indium mononitride (InN) [F-43m], T = 300 K | r²SCAN | κ_L 120 W m-1 K-1 | isotopically pure lattice thermal conductivity 120 W m-1 K-1 | phonon thermal conductivity for a grain size of 100 nm 39 W m-1 K-1 | lattice component of thermal diffusivity 58 mm²/s | constant-volume volumetric heat capacity ρc_v 2.07 MJ/(m³ K) | heat-capacity-weighted phonon–phonon linewidth in per cent of frequency 0.21 [measured: InN (wurtzite, P63mc): thermal conductivity 1 W/(cm K) (300 K)]
HfCo2Si2 [I4/mmm], [100]–[001] shear strain: +2.4% | PBEsol | density of states N(E) averaged over approximately E_F ± 0.2 eV 0.506 states/eV per atom | energy relative to the unstrained structure 2.821 meV/atom | shear stress τ 2.904 GPa
MoAlInO6 [P42nm] | r²SCAN | vibrational contribution to the free energy at 50 K 75 meV/atom | vibrational contribution to the free energy at 100 K 74 meV/atom | vibrational contribution to the free energy at 200 K 67 meV/atom | vibrational contribution to the free energy at 298 K 54 meV/atom | vibrational contribution to the free energy at 600 K -22 meV/atom | vibrational contribution to the free energy at 1000 K -176 meV/atom
trigonal trimagnesium diantimonide, mobile holes (h⁺) | HSE06+SOC | max. power factor/τ (T = 300 K) 3.6 ×10¹⁰ W/(m K² s) | max. power factor/τ (T = 600 K) 9.2 ×10¹⁰ W/(m K² s) | max. power factor/τ (T = 900 K) 21 ×10¹⁰ W/(m K² s)
Ni3Au2Ga2 [C2/m], on the lattice of Pd3Au2Ga2 | optB88-vdW | calculated bandgap 0.00 eV
VGaInF6 [P312] | r²SCAN+U | max. phonon frequency 514 1/cm | highest zone-center longitudinal optical phonon frequency 513 1/cm | phonon band center 257 1/cm | Debye temperature from the first moment of the phonon density of states 494 K | maximum phonon gap 42 1/cm | vibrational energy at 0 K 47.9 meV/atom
Np3MgK4O12 [Im-3m] | r²SCAN | conduction-band density-of-states effective mass 5.0 mₑ | N_C (300 K) 2.8e+20 cm^-3 | energy separation to the next conduction band of the same spin 0.00 eV | valence-band separation E_v1 − E_v2 within the VBM spin channel 0.00 eV
bismuth tellurium bromide (BiTeBr) [P3m1] | r²SCAN+rVV10 | m_e* 0.23 mₑ [measured: electron mass 0.16 m_e (in the basal plane, Shubnikov-de Haas oscillations)]
CuPdIrTi [F-43m] | r²SCAN | Cu 3d electron count per atom (filled states) 9.7 | Cu 3d-band center vs. E_F (occupied states) -2.70 eV
CuPtBa6 [R-3] | r²SCAN | unscreened plasma frequency 1.91 eV | root-mean-square Fermi velocity 3.09 ×10⁵ m/s | ρ·λ 43.7 ×10⁻¹⁶ Ω m² | ω_p,min 1.64 eV | plasma frequency along the direction where it is highest 2.37 eV | best-axis ρλ 29.5 ×10⁻¹⁶ Ω m²
Ga2Sr3SbO9 [P-3m1] | r²SCAN | zz component of the Ga electric-field-gradient tensor in its principal axis system -0.04 ×10²¹ V/m² | zz component of the Sb electric-field-gradient tensor in its principal axis system -0.30 ×10²¹ V/m² | quadrupole asymmetry parameter for antimony 0.00 | absolute value of the nuclear quadrupole coupling constant of antimony 3.95 MHz | highest nuclear quadrupole resonance frequency of antimony 1.18 MHz
GaTiSc [P4/nmm] | r²SCAN | atomic volume 19.1 Å³/atom
Ga2Mg5Sr [Immm], (010)-oriented surface, outermost layer 2 Mg, subsurface SrMgGa2 | r²SCAN | outward relaxation of surface Mg atoms relative to the slab center -0.10 Å
FeCo5O12 [C2/m] | r²SCAN+U+rVV10 | atomic volume 9.9 Å³/atom
Zn2Mg4La [P42/mnm] | r²SCAN | 450 nm reflectance 63 % | 550 nm reflectance 73 % | 633 nm reflectance 75 % | 650 nm reflectance 75 %
YBS3 [C2/m], +1.5% biaxial strain in the (001) plane | HSE06 | calculated bandgap 2.27 eV
Ca8Mg [I4/mmm] | r²SCAN | stiffness matrix element C11 37.4 GPa | stiffness matrix element C12 2.2 GPa | stiffness matrix element C13 16.8 GPa | stiffness matrix element C33 22.8 GPa | stiffness matrix element C44 19.4 GPa | stiffness matrix element C66 4.4 GPa
In4HfMg3 [I4/mmm] | r²SCAN | Hf-5d N(E_F) per eV per Hf atom 0.93 | In-5s N(E_F) per eV per In atom 0.078 | In-5p N(E_F) per eV per In atom 0.35
YMg2Ag4Zn [R-3m] | r²SCAN | distance between the nearest silver and zinc atoms 2.63 Å | distance between the nearest magnesium and silver atoms 2.76 Å | distance between the nearest yttrium and silver atoms 3.09 Å
In3Au4Ba [P4/mmm] | r²SCAN | atomic volume 25.4 Å³/atom
In2AsP [I-42d], free carriers (electrons) | HSE06+SOC | Seebeck coefficient (1e+18 cm⁻³ doping, 600 K) -234 μV/K | Seebeck coefficient (1e+19 cm⁻³ doping, 600 K) -89 μV/K
tricalcium tungstate (Ca3WO6) [C2/m], mobile holes (h⁺) | r²SCAN+SOC (remark: The holes are so heavy that they may hop rather than move in bands, which the calculation assumes) | Seebeck coefficient (1e+18 cm⁻³ doping, 900 K) 895 μV/K | Seebeck coefficient (1e+19 cm⁻³ doping, 900 K) 696 μV/K | Seebeck coefficient (1e+20 cm⁻³ doping, 900 K) 498 μV/K | Seebeck coefficient (1e+21 cm⁻³ doping, 900 K) 300 μV/K
Al on amorphous HfSiO4 | r²SCAN with HSE06 band edges (remark: a learned potential made the glass; doubtful) | Schottky barrier height for holes 4.87 eV
SnAg2CaS4 [I-42m] | r²SCAN+SOC | σ_a/τ (undoped, 900 K) 0.0014 ×10¹⁸ per Ω m s | conductivity-to-relaxation-time ratio (undoped, c direction, 900 K) 0.0015 ×10¹⁸ per Ω m s
Sn2Zn2AsP3 [C2] | r²SCAN | κ_L along a at 300 K (BTE, r2SCAN) 26.11 W m-1 K-1 | r2SCAN lattice thermal conductivity κ_L in the b direction at 300 K from the phonon Boltzmann equation 24.42 W m-1 K-1 | c-axis κ_lat at 300 K from first-principles Boltzmann transport (r²SCAN) 25.64 W m-1 K-1 | phonon MFP at 50% of cumulative κ_L at 300 K from the Boltzmann transport equation with r2SCAN 508.7 nm | r2SCAN-BTE orientationally averaged lattice thermal conductivity at 300 K in the isotopically pure limit 27.15 W m-1 K-1 | four-phonon contribution to the total scattering rate of heat-carrying phonons at 300 K (r2SCAN) 9.8 % [measured: ZnSnP1.5As0.5 (alloy, I-42d): thermal conductivity 2.2 W/(m K) (300 K, flash thermal diffusivity)]
TmWO4Cl [P-1] | HSE06 (remark: 4f levels left out) | calculated bandgap 4.73 eV
Ti2PbO6 [C2/m], Al incorporated on the Pb sublattice (Al_Pb), chemical potentials set by the host's decomposition products | r²SCAN with HSE06 band edges | charge-state +3 formation energy (E_F at the VB maximum) -1.62 eV | charge-state 0 formation energy (E_F at the VB maximum) 2.82 eV | charge-state -1 formation energy (E_F at the VB maximum) 3.61 eV
RhAgCaH6 [F-43m] | optB88-vdW | formation energy -0.31 eV atom⁻¹
orthophosphoric acid (H3PO4) [P21/c] | PET-OMATPES (a learned potential that was trained on r²SCAN), at its own relaxed structure and not DFT's | formation energy -1.61 eV atom⁻¹ [measured: formation enthalpy -1284.4 kJ/mol (298 K)]
TcLaBaN4 [P21/m] | HSE06 | calculated bandgap 2.84 eV
ZnAuLa2 [Fm-3m] | r²SCAN | Im ε_inter at ħω = 3 eV 6.1 | Im ε_inter at ħω = 5 eV 9.3
AuAgSr2O4 [C2/m], free carriers (electrons) | r²SCAN+SOC | Seebeck coefficient (1e+18 cm⁻³ doping, 300 K) -637 μV/K | Seebeck coefficient (1e+19 cm⁻³ doping, 300 K) -439 μV/K | Seebeck coefficient (1e+20 cm⁻³ doping, 300 K) -245 μV/K | Seebeck coefficient (1e+21 cm⁻³ doping, 300 K) -81 μV/K